Calculated properties

## RuNiCu (I4mm)
PBEsol results
volume per atom: 12 Å³/atom

## trigonal Mg3Sb2, +2% uniaxial strain along [11-20]
r2SCAN results
volume per atom: 26 Å³/atom
lab value: unstrained Mg3Sb2 (P-3m1): volume = 26.18 Å³/atom (diffraction)

## NiP2S6 (P2)
r2SCAN+rVV10 results
volume per atom: 22 Å³/atom

## C15 HfW2, +1% uniaxial strain along [111]
r2SCAN results
volume per atom: 18 Å³/atom
lab value: unstrained HfW2 (Fd-3m): volume = 18.16 Å³/atom (diffraction)

## NaVMoCl6 (P312)
r2SCAN+U+rVV10 results
volume per atom: 24 Å³/atom

## La2CSe (R-3m)
r2SCAN results
volume per atom: 25 Å³/atom

## AgTeI (P4122)
r2SCAN+rVV10 results
volume per atom: 34 Å³/atom

## ScCoAl (Cmcm)
PBE results
volume per atom: 15 Å³/atom

## Zr5Sn3B (P6_3/mcm)
r2SCAN results
volume per atom: 21 Å³/atom

## BaMnO2 (P4_12_12)
r2SCAN results
volume per atom: 17 Å³/atom

## AlB2-type ScB2, at 20 GPa
PET-OMAD-S (machine-learned potential) results
volume per atom: 9 Å³/atom
lab value: ScB2 (P6/mmm) at ambient pressure: volume = 10.08 Å³/atom (diffraction)

## C54 TiSi2, -0.75% uniaxial strain along [010]
PBEsol results
volume per atom: 14 Å³/atom
lab value: unstrained TiSi2 (Fddd): volume = 14.14 Å³/atom (diffraction)

## Ac8Co7TeO24 (R-3)
r2SCAN+U results
volume per atom: 13 Å³/atom

## Mg2Ta2Ir3Pt (P42/mcm)
PBE results
volume per atom: 16 Å³/atom

## LuCuS2 (P3m1)
revPBE results
volume per atom: 20 Å³/atom
lab value: LuCuS2 (Pnma): volume = 20.06 Å³/atom (diffraction)

## In2Si2O7 (C2/m)
LDA results
volume per atom: 12 Å³/atom
lab value: volume = 11.89 Å³/atom (300 K, diffraction)

## NaYTa2N4 (P2/m)
PBE results
volume per atom: 12 Å³/atom

## TaW (Pm-3m), 1 + 1 superlattice
r2SCAN results
volume per atom: 17 Å³/atom

## rock-salt CsBr (Fm-3m)
PBE results
volume per atom: 50 Å³/atom

## beta-PbO2
PBEsol results
volume per atom: 14 Å³/atom
lab value: volume = 13.88 Å³/atom (diffraction)

## Li2Co2(SO4)3 (Fmm2)
r2SCAN+U results
volume per atom: 11 Å³/atom

## Y5IrTe4 (R-3m)
r2SCAN+rVV10 results
volume per atom: 28 Å³/atom

## KGaH2 (P3121)
r2SCAN results
volume per atom: 18 Å³/atom

## Li3ZnAlS4 (C2221)
r2SCANh results
volume per atom: 19 Å³/atom